Calculated properties

Ba₂PbOsO₆ (P1̄, no. 2) by r²SCAN → number of electrons in occupied 5d states per Os atom 5.0, occupied Os 5d band centre relative to EF -5.13 eV, number of electrons in occupied 2p states per O atom 5.0, occupied O 2p band centre relative to EF -3.43 eV
Fm3̄m InTe(100) on top of Aea2 Si₂CN₄(100) by r2SCAN+rVV10 → minimum distance across the interface d_min 2.22 angstrom, interfacial dipole -0.83 eV
As₅P₃ (P1, no. 1), ordered, space group P1, 42% unlike pairs by RPA@r2SCAN → total energy with respect to the P1 configuration with 75% unlike-atom pairs -5.943 meV atom⁻¹
RbK₃Na₂As₂ (P3m1, no. 156) by r2SCAN+rVV10 → Vzz(Rb) -2.09 ×10²¹ V/m², Rb quadrupolar asymmetry parameter ηQ 0.00, Rb NQCC (absolute value) 6.76 MHz, highest Rb NQR frequency 3.38 MHz
amorphous Hf₃₃.₃₃O₆₆.₆₇, substitutional selenium impurity at the hafnium site (SeHf) by HSE06 (remark: this method missed its lab check; a learned potential made the glass; only 2 of 5 sites gave a value) → 1σ site-to-site variation in the vertical trap level above EV, charge state change +1 to +2 0.45 eV, 1σ site-to-site variation in the vertical trap level above EV, charge state change 0 to -1 0.11 eV
GaAl₃N₄ (P4̄m2, no. 115), biaxially strained by +1% in the (100) plane by PET-OMat-S (machine-learned potential) → atomic volume 11 Å3/atom
Na(CH₄ON₂)Cl·H₂O (C2, no. 5), electron carriers by r2SCAN + spin-orbit coupling → highest power factor normalised by the relaxation time at 300 K 3.1 ×10¹⁰ W/(m K² s), highest power factor normalised by the relaxation time at 600 K 8.6 ×10¹⁰ W/(m K² s), highest power factor normalised by the relaxation time at 900 K 15 ×10¹⁰ W/(m K² s)
MgIrTaO₆ (P4₂nm, no. 102), evaluated at temperature T = 300 K by r²SCAN → lattice thermal conductivity along the a axis 9.6 W m-1 K-1, phonon thermal conductivity along b 9.6 W m-1 K-1, κph ∥ c 9.5 W m-1 K-1
Ca2LaAg2Sn2 (R-3m) by r²SCAN → shortest Ag–Sn bond length 2.80 angstrom, shortest Ca–Sn bond length 3.19 angstrom, shortest La–Ag bond length 3.49 angstrom
KRuRhAs2 (I-4m2) by r²SCAN → number of electrons in occupied 3p states per K atom 6.0, occupied K 3p band centre relative to EF -14.85 eV, number of electrons in occupied 4d states per Ru atom 7.4, occupied Ru 4d band centre relative to EF -2.42 eV, number of electrons in occupied 4d states per Rh atom 8.4, occupied Rh 4d band centre relative to EF -2.90 eV
TlInS₂ (R3̄m, no. 166) by r2SCAN + spin-orbit coupling (remark: The undoped crystal's own electrons and holes change the coefficient by 10 μV/K or more up to 10¹⁸ per cm³ at 900 K, and the second set's often at heavier doping and lower temperature too. Those values hang on the gap, and on giving electrons and holes the same relaxation time. r2SCAN usually makes a gap too narrow. HSE06 gives these bands a gap of 1.21 eV) → relaxation-time-normalized electrical conductivity of the undoped crystal parallel to the a axis at 600 K 0.00087 ×10¹⁸ per Ω m s, relaxation-time-normalized electrical conductivity of the undoped crystal parallel to the a axis at 900 K 0.030 ×10¹⁸ per Ω m s, σcc/τ at zero doping and T = 600 K 0.0028 ×10¹⁸ per Ω m s, σcc/τ at zero doping and T = 900 K 0.088 ×10¹⁸ per Ω m s
CsKAs (R3̄m, no. 166), temperature: 300 by r2SCAN+rVV10 → lattice thermal conductivity along the most conductive direction at 300 K (BTE, r2SCAN) 0.59 W m-1 K-1, Tr(κL)/3 of the isotopically pure material at 300 K (BTE, r2SCAN functional) 0.58 W m-1 K-1, 4-phonon to total scattering rate ratio for heat-carrying modes (phonon BTE, r2SCAN, 300 K) 13.0 %, phonon MFP at 50% of cumulative κL at 300 K from the Boltzmann transport equation with r2SCAN 3.6 nm, κ_lat along the a axis at 300 K from the phonon Boltzmann equation in r2SCAN 0.59 W m-1 K-1, lattice contribution to the thermal conductivity along b at 300 K (Boltzmann transport, r2SCAN meta-GGA) 0.59 W m-1 K-1
alpha-Ta5Si3 (I4/mcm), (110) surface, ending in half a plane of Si over 2 Ta by r²SCAN → surface energy σ 2.7 J m⁻²
BaAu2GaGe (I-4m2), -2.25% biaxial strain in the (110) plane, other dimensions held by r²SCAN → mean nearest-neighbour (NN) spacing 2.778 angstrom, minimum first-shell coordination distance d_min of Ge 2.599 angstrom, largest Ge–ligand distance in the first coordination shell 2.599 angstrom
Hf4Ni2Ga5 (P2/m) by r²SCAN → (ρλ)_max (worst transport axis) 24.5 ×10⁻¹⁶ Ω m²
MgZnO₂ (112̄0) surface (P3m1, no. 156), top layer MgZnO₂, then MgZnO₂ by r²SCAN → half the trace of the surface stress tensor (tensile positive) 1.3 N/m
Ti₂RhIrAs₂ (Pm, no. 6) by r2SCAN with HSE06 band edges → p-type Fermi-level pinning energy relative to the valence band maximum -0.19 eV, n-type doping limit below the CBM 0.27 eV
ScAg2Zn2 (Cm) by r²SCAN → unscreened plasma energy of the conduction electrons 4.61 eV, minimum unscreened plasma energy over polarizations 4.23 eV, first (lowest) plasmon energy 11.78 eV, −ε1/ε2 at 633 nm 0.26, total solar absorptance of an opaque surface 42 %, T_lum (film thickness 10 nm) 28 %
La₂B₂C₃ (C2/m, no. 12) by r²SCAN → avg. Bader charge (La) 1.84 e, avg. Bader charge (B) 1.74 e, avg. Bader charge (C) -2.39 e
Hg₅Te₄Se (R3m, no. 160) by r²SCAN → atomic volume 34 Å3/atom
CeFe4Al8 (I4/mmm), (111) surface by r²SCAN → surface energy σ 1.7 J m⁻²
Ta2Tc (I4/mmm), partner: MgO(001), face: (0 0 1) by r²SCAN → Wad on MgO(001) (r2SCAN) 1.73 J m⁻²
Cu₂Fe₃V(PO₄)₆ (P1, no. 1) by r2SCAN+U → band gap pressure coefficient -1.1 meV/GPa, calculated V(dE_g/dV) 0.13 eV, logarithmic volume derivative of the magnetic moment 0.02, bulk modulus B 123 GPa
BaLa₂MnSe₅ (I4/mcm, no. 140), evaluated at temperature T = 600 K by r2SCAN+rVV10 → wavenumber below which modes carry 50% of the heat in a polycrystal with 100 nm grains 36 cm^-1, wavenumber below which modes carry 90% of the heat in a polycrystal with 100 nm grains 130 cm^-1
Na₂Ti₂Sb₂O (I4/mmm, no. 139), Mössbauer signal from 121Sb nuclei by r²SCAN → Sb quadrupolar asymmetry parameter ηQ 0.02
ZrGeO₄ (Cmmm, no. 65) by vdW-DF-cx → atomic volume 11 Å3/atom; vs lab value: ZrGeO4 (I41/a): volume 10.41 Å³/atom (diffraction)
Ge₂Se₃S (Cm, no. 8) by r2SCAN+rVV10 → electron DOS effective mass 0.52 m_0, effective DOS Nc (T = 300 K) 9.5e+18 cm⁻³, energy of the next conduction band above the lowest one 1.97 eV, effective mass of holes 1.8 m_0, density of states effective mass of holes 2.8 m_0, hole effective density of states (Nv) at 300 K 1.2e+20 cm⁻³
R3̄m NaHoS₂(101̄4) on top of Fd3̄m Ge(110), lattice match 2 by r2SCAN+rVV10 → W_sep 0.524 J m⁻², minimum distance across the interface d_min 2.48 angstrom, interfacial dipole -0.955 eV
RbZnP₃O₉ (R32, no. 155) by r²SCAN → mh (∥ ab) 5.4 m_0, hole effective mass along the c axis 12 m_0
Ca₂Pd₃Si (R3̄m, no. 166) by r²SCAN → shear modulus 40.2 GPa, E-modulus 107 GPa, Poisson's ratio ν 0.33, ρ_calc 6.51 g cm⁻³, bulk modulus B 104 GPa, universal anisotropy index (5G_V/GR + KV/KR − 6) 0.90
Cs₂WSCl₅ (I4mm, no. 107) by r2SCAN+U+rVV10 → magnitude of the W spin magnetic moment with spin-orbit coupling 0.65 μB
PdAuTeO₆ (C2/c, no. 15) by HSE06 → calculated minimum direct band gap 1.39 eV, calculated Eg (with SOC) 1.28 eV